BaPt5Sn3 in Cmcm by r²SCAN => atomic volume 21.8 Å³/atom
NiPd2Pt in C2/m by r²SCAN => atomic volume 14.2 Å³/atom
AgSbO3 in C2/m by DFT-LDA => atomic volume 13.4 Å³/atom [experiment: AgSbO3 (Fd-3m): volume = 13.44 Å³/atom (298 K, diffraction)]
Al2PBi in I-42d by GGA-PBEsol => atomic volume 25.4 Å³/atom